First-principles data

When orthorhombic K3SbS4 is calculated with r2SCAN+rVV10, the isochoric heat capacity (50 K) is 71.2 J/(mol K), the isochoric heat capacity (100 K) is 129.6 J/(mol K), the isochoric heat capacity (200 K) is 172.8 J/(mol K), the isochoric heat capacity (298 K) is 186.4 J/(mol K), the isochoric heat capacity (600 K) is 196.0 J/(mol K) and the isochoric heat capacity (1000 K) is 198.4 J/(mol K).
When Ag2PbGeS4 (space group Ama2) is calculated with r2SCAN, the isochoric heat capacity (50 K) is 81.6 J/(mol K), the isochoric heat capacity (100 K) is 128.8 J/(mol K), the isochoric heat capacity (200 K) is 171.2 J/(mol K), the isochoric heat capacity (298 K) is 184.8 J/(mol K), the isochoric heat capacity (600 K) is 196.0 J/(mol K) and the isochoric heat capacity (1000 K) is 198.4 J/(mol K).
We ran r2SCAN on CuSiAsS (space group R3m) and found that its isochoric heat capacity (50 K) is 22.0 J/(mol K), its isochoric heat capacity (100 K) is 48.4 J/(mol K), its isochoric heat capacity (200 K) is 76.8 J/(mol K), its isochoric heat capacity (298 K) is 87.6 J/(mol K), its isochoric heat capacity (600 K) is 96.4 J/(mol K) and its isochoric heat capacity (1000 K) is 98.4 J/(mol K).
We ran r2SCAN+U+rVV10 on (VO)2F4·3H2O (space group C2/c) and found that its isochoric heat capacity (50 K) is 36 J/(mol K), its isochoric heat capacity (100 K) is 105 J/(mol K), its isochoric heat capacity (200 K) is 199 J/(mol K), its isochoric heat capacity (298 K) is 250 J/(mol K), its isochoric heat capacity (600 K) is 323 J/(mol K) and its isochoric heat capacity (1000 K) is 360 J/(mol K).
When W3MoSe4S4 (space group P3m1) is calculated with r2SCAN+rVV10, the isochoric heat capacity (50 K) is 49 J/(mol K), the isochoric heat capacity (100 K) is 133 J/(mol K), the isochoric heat capacity (200 K) is 230 J/(mol K), the isochoric heat capacity (298 K) is 264 J/(mol K), the isochoric heat capacity (600 K) is 290 J/(mol K) and the isochoric heat capacity (1000 K) is 296 J/(mol K).
We ran r2SCAN+U on NiVO4 (space group C2/m) and found that its isochoric heat capacity (50 K) is 10.8 J/(mol K), its isochoric heat capacity (100 K) is 39.0 J/(mol K), its isochoric heat capacity (200 K) is 84.6 J/(mol K), its isochoric heat capacity (298 K) is 108.6 J/(mol K), its isochoric heat capacity (600 K) is 136.2 J/(mol K) and its isochoric heat capacity (1000 K) is 144.6 J/(mol K).
We ran r2SCAN on Na4UO5 (space group I4/m) and found that its isochoric heat capacity (50 K) is 31 J/(mol K), its isochoric heat capacity (100 K) is 94 J/(mol K), its isochoric heat capacity (200 K) is 175 J/(mol K), its isochoric heat capacity (298 K) is 208 J/(mol K), its isochoric heat capacity (600 K) is 238 J/(mol K) and its isochoric heat capacity (1000 K) is 245 J/(mol K). As measured, it has a heat capacity of 220.6 J/(mol K) (polycrystal, 298.15 K, relaxation calorimetry).
When full-Heusler Ni2HfSn (space group Fm-3m) is calculated with r2SCAN, the isochoric heat capacity (50 K) is 39.6 J/(mol K), the isochoric heat capacity (100 K) is 74.8 J/(mol K), the isochoric heat capacity (200 K) is 92.4 J/(mol K), the isochoric heat capacity (298 K) is 96.4 J/(mol K), the isochoric heat capacity (600 K) is 98.8 J/(mol K) and the isochoric heat capacity (1000 K) is 99.6 J/(mol K).
When SrMn2F6 (space group C2/m) is calculated with r2SCAN+U, the isochoric heat capacity (50 K) is 49.5 J/(mol K), the isochoric heat capacity (100 K) is 110.7 J/(mol K), the isochoric heat capacity (200 K) is 175.5 J/(mol K), the isochoric heat capacity (298 K) is 198.9 J/(mol K), the isochoric heat capacity (600 K) is 217.8 J/(mol K) and the isochoric heat capacity (1000 K) is 222.3 J/(mol K).
When kröhnkite-type Na2Cd(SO4)2·2H2O is calculated with r2SCAN, the isochoric heat capacity (50 K) is 70 J/(mol K), the isochoric heat capacity (100 K) is 144 J/(mol K), the isochoric heat capacity (200 K) is 228 J/(mol K), the isochoric heat capacity (298 K) is 285 J/(mol K), the isochoric heat capacity (600 K) is 374 J/(mol K) and the isochoric heat capacity (1000 K) is 418 J/(mol K).
When Cu2AlCrO4 (space group P-3m1) is calculated with r2SCAN+U, the isochoric heat capacity (50 K) is 21.6 J/(mol K), the isochoric heat capacity (100 K) is 53.6 J/(mol K), the isochoric heat capacity (200 K) is 108.8 J/(mol K), the isochoric heat capacity (298 K) is 144.0 J/(mol K), the isochoric heat capacity (600 K) is 182.4 J/(mol K) and the isochoric heat capacity (1000 K) is 192.8 J/(mol K).
When SrFe3O(PO4)3 (space group P21/m) is calculated with r2SCAN+U, the isochoric heat capacity (50 K) is 50 J/(mol K), the isochoric heat capacity (100 K) is 138 J/(mol K), the isochoric heat capacity (200 K) is 262 J/(mol K), the isochoric heat capacity (298 K) is 336 J/(mol K), the isochoric heat capacity (600 K) is 436 J/(mol K) and the isochoric heat capacity (1000 K) is 474 J/(mol K).
We ran r2SCAN on arsenopyrite-type RhP2 and found that its isochoric heat capacity (50 K) is 5.1 J/(mol K), its isochoric heat capacity (100 K) is 23.4 J/(mol K), its isochoric heat capacity (200 K) is 50.7 J/(mol K), its isochoric heat capacity (298 K) is 62.1 J/(mol K), its isochoric heat capacity (600 K) is 71.4 J/(mol K) and its isochoric heat capacity (1000 K) is 73.5 J/(mol K).
We ran r2SCAN+rVV10 on CoS (space group C2/m) and found that its isochoric heat capacity (50 K) is 9.2 J/(mol K), its isochoric heat capacity (100 K) is 22.6 J/(mol K), its isochoric heat capacity (200 K) is 38.6 J/(mol K), its isochoric heat capacity (298 K) is 44.2 J/(mol K), its isochoric heat capacity (600 K) is 48.4 J/(mol K) and its isochoric heat capacity (1000 K) is 49.4 J/(mol K). When CoS (P63/mmc) is measured, the heat capacity is 47.7 J/(mol K) (298.15 K).
We ran r2SCAN on AgCuHgSiSe4 (space group I-4) and found that its isochoric heat capacity (50 K) is 84.0 J/(mol K), its isochoric heat capacity (100 K) is 138.4 J/(mol K), its isochoric heat capacity (200 K) is 176.0 J/(mol K), its isochoric heat capacity (298 K) is 188.0 J/(mol K), its isochoric heat capacity (600 K) is 196.8 J/(mol K) and its isochoric heat capacity (1000 K) is 198.4 J/(mol K).
When fergusonite TbTaO4 is calculated with r2SCAN, the isochoric heat capacity (50 K) is 19.8 J/(mol K), the isochoric heat capacity (100 K) is 49.8 J/(mol K), the isochoric heat capacity (200 K) is 91.2 J/(mol K), the isochoric heat capacity (298 K) is 113.4 J/(mol K), the isochoric heat capacity (600 K) is 138.0 J/(mol K) and the isochoric heat capacity (1000 K) is 145.2 J/(mol K).
When Nb3Cr3C (space group Fd-3m) is calculated with r2SCAN, the isochoric heat capacity (50 K) is 20.3 J/(mol K), the isochoric heat capacity (100 K) is 74.9 J/(mol K), the isochoric heat capacity (200 K) is 128.1 J/(mol K), the isochoric heat capacity (298 K) is 148.4 J/(mol K), the isochoric heat capacity (600 K) is 166.6 J/(mol K) and the isochoric heat capacity (1000 K) is 171.5 J/(mol K).
When SrMgPt (space group Pnma) is calculated with r2SCAN, the isochoric heat capacity (50 K) is 32.4 J/(mol K), the isochoric heat capacity (100 K) is 54.9 J/(mol K), the isochoric heat capacity (200 K) is 68.4 J/(mol K), the isochoric heat capacity (298 K) is 71.7 J/(mol K), the isochoric heat capacity (600 K) is 74.1 J/(mol K) and the isochoric heat capacity (1000 K) is 74.4 J/(mol K).
We ran r2SCAN on Ag2Al2SeS3 (space group C2) and found that its isochoric heat capacity (50 K) is 60.8 J/(mol K), its isochoric heat capacity (100 K) is 108.0 J/(mol K), its isochoric heat capacity (200 K) is 157.6 J/(mol K), its isochoric heat capacity (298 K) is 177.6 J/(mol K), its isochoric heat capacity (600 K) is 193.6 J/(mol K) and its isochoric heat capacity (1000 K) is 197.6 J/(mol K).
We ran r2SCAN on perovskite CaZrS3 (space group Pnma) and found that its isochoric heat capacity (50 K) is 28.5 J/(mol K), its isochoric heat capacity (100 K) is 69.5 J/(mol K), its isochoric heat capacity (200 K) is 104.0 J/(mol K), its isochoric heat capacity (298 K) is 114.5 J/(mol K), its isochoric heat capacity (600 K) is 122.0 J/(mol K) and its isochoric heat capacity (1000 K) is 123.5 J/(mol K).
We ran r2SCAN+rVV10 on RbKCd2P2 (space group P-3m1) and found that its isochoric heat capacity (50 K) is 68.4 J/(mol K), its isochoric heat capacity (100 K) is 108.6 J/(mol K), its isochoric heat capacity (200 K) is 134.4 J/(mol K), its isochoric heat capacity (298 K) is 142.2 J/(mol K), its isochoric heat capacity (600 K) is 147.6 J/(mol K) and its isochoric heat capacity (1000 K) is 148.8 J/(mol K).
When Cd2ZnS3 (space group Imm2) is calculated with r2SCAN, the isochoric heat capacity (50 K) is 47.4 J/(mol K), the isochoric heat capacity (100 K) is 86.4 J/(mol K), the isochoric heat capacity (200 K) is 125.4 J/(mol K), the isochoric heat capacity (298 K) is 138.0 J/(mol K), the isochoric heat capacity (600 K) is 146.4 J/(mol K) and the isochoric heat capacity (1000 K) is 148.8 J/(mol K).
We ran r2SCAN+U on Hf2MoO6 (space group P-1) and found that its isochoric heat capacity (50 K) is 20.7 J/(mol K), its isochoric heat capacity (100 K) is 61.2 J/(mol K), its isochoric heat capacity (200 K) is 129.6 J/(mol K), its isochoric heat capacity (298 K) is 168.3 J/(mol K), its isochoric heat capacity (600 K) is 207.0 J/(mol K) and its isochoric heat capacity (1000 K) is 217.8 J/(mol K).
We ran r2SCAN on hexagonal NiSe (space group P63/mmc) and found that its isochoric heat capacity (50 K) is 14.0 J/(mol K), its isochoric heat capacity (100 K) is 33.4 J/(mol K), its isochoric heat capacity (200 K) is 44.8 J/(mol K), its isochoric heat capacity (298 K) is 47.4 J/(mol K), its isochoric heat capacity (600 K) is 49.2 J/(mol K) and its isochoric heat capacity (1000 K) is 49.6 J/(mol K). Experiment gives NiSe (phase not stated) a heat capacity of 53.4 J/(mol K) (298 K).